According to r2SCAN+rVV10 with HSE06 band edges, orthorhombic CaSO4(100) grown on tetragonal SnO2(110) has a VBO (CaSO4 − SnO2) of -0.358 eV and a CBO (CaSO4 − SnO2) of 5.01 eV.
According to r2SCAN+SOC, n-type carriers in triclinic Te2O3F2 in P-1, triclinic has a maximum power factor divided by relaxation time at 300 K of 11 ×10¹⁰ W/(m K² s), a maximum power factor divided by relaxation time at 600 K of 28 ×10¹⁰ W/(m K² s) and a maximum power factor divided by relaxation time at 900 K of 37 ×10¹⁰ W/(m K² s).
At the vdW-DF2 level, TeCl4 in C2/c shows a volume per atom of 32 Å³/atom. Experiment gives it a volume of 29.59 Å³/atom (173 K, diffraction).
At the r2SCAN+rVV10 level, the (1 4 1) facet of orthorhombic Sc2La2O5 in Imma, orthorhombic shows an E_surf of 1.2 J/m^2.
At the r2SCAN+rVV10 level, monoclinic USc2Rb2S6 in C2/m, monoclinic shows an E(VB) − E(VB−1) in the spin channel of the valence-band maximum of 0.00 eV.
According to DFT (r2SCAN), the (1 1 0) facet of cubic BeCo2Si in Fm-3m, cubic has a work function Φ of 5.2 eV.
At the rVV10 level, orthorhombic C2Cl4N3P in Cmcm, orthorhombic (P = 1.5 GPa) shows a volume per atom of 18 Å³/atom.
At the r2SCAN+rVV10 level, PbBiInCl6 in P-31c shows a volume per atom of 33 Å³/atom.
At the optPBE-vdW level, W2VSi2Ge in Cmmm shows a volume per atom of 15 Å³/atom.
At the DFT (PBEsol) level, monoclinic Sn3Ca2O8 in C2/m, monoclinic (ε_[010] = -1%, uniaxial) shows a lowest optical-branch frequency at the BZ center (negative for an imaginary mode) of 116.0 cm^-1, a relative permittivity ε_r (electronic contribution, averaged over directions) of 3.748 and a n_∞ (orientational average) of 1.936.
According to r2SCAN+rVV10, orthorhombic Ac2Ba2S5 in Cmce, orthorhombic has a m_h* along b of 0.80 mₑ, a c-axis hole effective mass of 0.85 mₑ and a hole effective mass along a of 8.8 mₑ.
According to DFT (r2SCAN), orthorhombic PbSr2F6 in Immm, orthorhombic has a vibrational free energy at 50 K of 36 meV per atom, a vibrational free energy at 100 K of 33 meV per atom, a vibrational free energy at 200 K of 17 meV per atom, a vibrational free energy at 298 K of -10 meV per atom, a vibrational free energy at 600 K of -133 meV per atom and a vibrational free energy at 1000 K of -355 meV per atom.
At the DFT (r2SCAN) level, trigonal MgAcIO6 in P312, trigonal shows a zz component of the Mg electric-field-gradient tensor in its principal axis system of 0.75 ×10²¹ V/m², a Mg-site field-gradient asymmetry parameter of 0.00, a magnitude of the Mg quadrupole coupling constant of 3.59 MHz, a highest ν_NQR(Mg) of 1.08 MHz, a zz component of the Ac electric-field-gradient tensor in its principal axis system of -27.3 ×10²¹ V/m² and an Ac-site field-gradient asymmetry parameter of 0.00.
At the r2SCAN+U level, tetragonal FeCa2O4 in I4/mmm, tetragonal shows a reflectance (λ = 450 nm) of 27 %, a reflectance (λ = 550 nm) of 16 %, a reflectance (λ = 633 nm) of 12 % and a reflectance (λ = 650 nm) of 11 %.
According to DFT (r2SCAN), YMnNiSi2 in I-4m2 has an Y 4d electron count per atom (filled states) of 2.3, a centre of gravity of the occupied Y 4d states with respect to the Fermi energy of -2.90 eV, a Mn 3d electron count per atom (filled states) of 5.7, a centre of gravity of the occupied Mn 3d states with respect to the Fermi energy of -3.07 eV, a Ni 3d electron count per atom (filled states) of 8.9 and a centre of gravity of the occupied Ni 3d states with respect to the Fermi energy of -2.32 eV.
According to DFT (r2SCAN), the (10-10) facet of hexagonal NbP in P-6m2, hexagonal (outermost layer Nb, subsurface P and, on the other side, outermost layer P, subsurface Nb) has a surface energy averaged over both terminations of 2.44 J/m^2 and an average tensile surface stress (τ_11 + τ_22)/2 of 1.7 N/m.
At the r2SCAN+U level, monoclinic TaScMn2O6 in P21/c, monoclinic shows a bulk modulus B_0 of 181 GPa.
According to r2SCAN+rVV10 with HSE06 band edges, a N-on-Te substitution in monoclinic In2Ag2TeSe3 in C2, monoclinic has an acceptor ionization energy (0/-) of 0.05 eV and a transition level ε(0/-) measured down from the CBM of 0.88 eV.
At the DFT (PBEsol) level, Cu2InAlTe4 in I-42m shows a harmonic mean of the directional hole effective masses of 0.121 mₑ, a G_H of 23.01 GPa, a VRH-averaged elastic modulus E of 60.52 GPa, a C11 of 73.19 GPa and a C12 of 44.95 GPa.
According to PET-OMAD-S+D3(BJ) (machine-learned potential), rhombohedral GaZn3AlSe6 in R3m, rhombohedral has a bulk modulus B_0 of 63 GPa.
At the DFT (r2SCAN) level, orthorhombic Co2Pd3 in Cmmm, orthorhombic (spiral order, spins rotating in 120° steps) shows a calculated VBM–CBM gap of 0.0 eV.
According to r2SCAN+rVV10 with dielectric-dependent hybrid r2SCAN band edges, I-42d CuInS2(110) on F-43m GaP(110) has a VBO (CuInS2 − GaP) of 0.09 eV.
At the r2SCAN+rVV10 level, monoclinic CuYBaTe3 in P21/m, monoclinic shows a hydrostatic pressure coefficient of the energy gap of -32.7 meV/GPa, a calculated band-gap deformation potential dE_g/d ln V of 1.27 eV, a calculated slope of the minimum direct gap vs. ln(V/V_0) of 1.27 eV and a bulk modulus of elasticity of 38.7 GPa.
At the DFT (PBEsol) level, hexagonal Ba2Zn2GeSn in P-6m2, hexagonal (+3% strain along the [0001] axis, no transverse cell relaxation) (remark: doubtful) shows an energy relative to the unstrained structure of 5.002 meV per atom.